Q: What does DFT (PBEsol) give for tetragonal KN3?
A: The atomic volume is 16.2 Å3/atom.
As measured, it has a volume of 16.62 Å³/atom (diffraction).

Task: estimate the r2SCAN meta-GGA result for TiSi3O8 [P3221].
Answer: atomic volume 13.9 Å3/atom

Q: What does DFT (PBEsol) give for B1 LiH?
A: The atomic volume is 7.9 Å3/atom.
When it is measured, the volume is 8.16 Å³/atom (diffraction).

Q: What does PET-OMAD-S (machine-learned potential) give for Nb2CAs MAX phase?
A: The atomic volume is 14.1 Å3/atom.

Task: estimate the DFT (PBEsol) result for Ga3P2As [I-4m2].
Answer: atomic volume 20.9 Å3/atom

Task: estimate the DFT (PBE) result for WZ AlAs.
Answer: atomic volume 23.6 Å3/atom
In experiments on AlAs (F-43m), the volume is 22.67 Å³/atom (diffraction).

Task: estimate the DFT-LDA result for c-BAs (-1.2% equibiaxial strain in (110)).
Answer: atomic volume 13.0 Å3/atom
Measurements on unstrained BAs (F-43m) find a volume of 13.63 Å³/atom (diffraction).

Q: What does GFN1-xTB (tight binding) give for Ti3NbN4 [P4/mmm] (uniaxial strain ∥ [110]: +2.4%)?
A: The atomic volume is 8.6 Å3/atom.

Q: What does r2SCAN meta-GGA give for Lu2Fe17 [R-3m]?
A: The atomic volume is 13.5 Å3/atom.

Q: What does r²SCAN+rVV10 give for YBiO2I2 [P4mm]?
A: The atomic volume is 24.2 Å3/atom.

Q: What does r2SCAN meta-GGA give for V2O2N [C2/c]?
A: The atomic volume is 9.8 Å3/atom.

Q: What does r²SCAN+U give for MgMnTiO4 [Imma]?
A: The atomic volume is 11.1 Å3/atom.

Q: What does DFT-LDA give for B2 W0.5Mo0.5 [Pm-3m]?
A: The atomic volume is 15.2 Å3/atom.

Task: estimate the r²SCAN+rVV10 result for PbBr2 [Fm-3m].
Answer: atomic volume 32.6 Å3/atom
Experiment gives PbBr2 (Pnma) a volume of 30.32 Å³/atom (diffraction).

Task: estimate the DFT (PBEsol) result for face-centered tetragonal In.
Answer: atomic volume 25.6 Å3/atom
As measured, it has a volume of 26.14 Å³/atom (diffraction).

Q: What does r²SCAN0 give for NaPF6 [Ia-3]?
A: The atomic volume is 11.3 Å3/atom.
When NaPF6 (Fm-3m) is measured, the volume is 13.79 Å³/atom (diffraction).

Task: estimate the r2SCAN meta-GGA result for CaS2O6 [P21/c].
Answer: atomic volume 16.3 Å3/atom

Task: estimate the DFT (PBE) result for Ni2PdGa2 [P3m1].
Answer: atomic volume 14.4 Å3/atom

Q: What does r2SCAN meta-GGA give for RbBaNiH6 [F-43m]?
A: The atomic volume is 14.1 Å3/atom.

Q: What does r²SCAN+U+rVV10 give for KNiCl3 [Pm-3m]?
A: The atomic volume is 22.1 Å3/atom.
As measured, KNiCl3 (P63cm) has a volume of 23.80 Å³/atom (diffraction).

Task: estimate the r2SCAN meta-GGA result for Ti3Nb7Ge6 [P-62m].
Answer: atomic volume 16.8 Å3/atom

Task: estimate the MACE-MPA-0 (machine-learned potential) result for Cs6AuCuO2 [P-6m2] (-0.5% equibiaxial strain in (0001)).
Answer: atomic volume 39.1 Å3/atom

Q: What does PET-OMAD-S (machine-learned potential) give for cubic perovskite CsCaF3 [Pm-3m]?
A: The atomic volume is 18.1 Å3/atom.

Q: What does r2SCAN meta-GGA give for La3Au4Si4 [Immm]?
A: The atomic volume is 21.2 Å3/atom.

Q: What does r²SCAN+rVV10 give for Ce2AsSe [P4/mmm]?
A: The atomic volume is 27.6 Å3/atom.

Q: What does DFT-LDA give for PtAuCu6 [Fm-3m]?
A: The atomic volume is 12.1 Å3/atom.

Task: estimate the PET-OMAD-S (machine-learned potential) result for layered perovskite Sr2MoO4 [I4/mmm] (-1.5% equibiaxial strain in (001)).
Answer: atomic volume 13.5 Å3/atom

Task: estimate the r2SCAN meta-GGA result for weberite-type La3TaO7.
Answer: atomic volume 15.0 Å3/atom

Q: What does r²SCAN+U give for RbAgNiF6 [F-43m]?
A: The atomic volume is 14.9 Å3/atom.

Task: estimate the DFT (PBE) result for 9R-BaRuO3 [R-3m].
Answer: atomic volume 14.1 Å3/atom
Experimentally, it has a volume of 13.78 Å³/atom (diffraction).

Task: estimate the r2SCAN meta-GGA result for Li3Al2 [R-3m].
Answer: atomic volume 16.2 Å3/atom

Task: estimate the r²SCAN+rVV10 result for Cs2KBiCl6 [P21/c].
Answer: atomic volume 34.6 Å3/atom